[r²SCAN+U+rVV10] MnCl2 (Pnnm): maximum local magnetic moment = 4.47 μ_B, spontaneous magnetization = 0.00 T, ferromagnetic stabilization energy relative to the lowest competing magnetic order = -33 meV per magnetic atom
[r²SCAN+U] LiMnPO4 (I-4): maximum local magnetic moment = 4.13 μ_B, spontaneous magnetization = 0.00 T, ferromagnetic stabilization energy relative to the lowest competing magnetic order = -4 meV per magnetic atom [observed: LiMnPO4 (olivine, Pnma): ordered moment = 5.2 μB (for Mn, neutron diffraction)]
[r²SCAN+rVV10] TlFeS2 (C2/m): maximum local magnetic moment = 3.14 μ_B, spontaneous magnetization = 0.00 T, ferromagnetic stabilization energy relative to the lowest competing magnetic order = -554 meV per magnetic atom [observed: ordered moment = 1.85 μB (powder, for Fe, neutron diffraction)]
[r2SCAN] FeCoOsSi (F-43m): maximum local magnetic moment = 3.09 μ_B, spontaneous magnetization = 1.20 T, abs((N_↑ − N_↓)/(N_↑ + N_↓)) at EF = 73 %, ferromagnetic stabilization energy relative to the lowest competing magnetic order = 177.7 meV per magnetic atom
[r2SCAN] Gd2Re2Si2C (C2/m): maximum local magnetic moment = 7.01 μ_B, spontaneous magnetization = 0.00 T, abs((N_↑ − N_↓)/(N_↑ + N_↓)) at EF = 0.0 %, ferromagnetic stabilization energy relative to the lowest competing magnetic order = -1 meV per magnetic atom
[PBE+U] La2MnPoO6 (Fm-3m): maximum local magnetic moment = 3.92 μ_B, spontaneous magnetization = 0.38 T, abs((N_↑ − N_↓)/(N_↑ + N_↓)) at EF = 66 %, ferromagnetic stabilization energy relative to the lowest competing magnetic order = 40 meV per magnetic atom
[PBE] antiperovskite Fe3RhN (Pm-3m): maximum local magnetic moment = 2.40 μ_B, spontaneous magnetization = 1.81 T, abs((N_↑ − N_↓)/(N_↑ + N_↓)) at EF = 37 %, ferromagnetic stabilization energy relative to the lowest competing magnetic order = 46 meV per magnetic atom [observed: saturation moment per atom = 1.66 μB (powder, saturation magnetisation)]
[r²SCAN+rVV10] K2Os2O3F9 (R3) (remark: the magnetic order is undecided): maximum local magnetic moment = 1.40 μ_B, spontaneous magnetization = 0.16 T, ferromagnetic stabilization energy relative to the lowest competing magnetic order = 0.0 meV per magnetic atom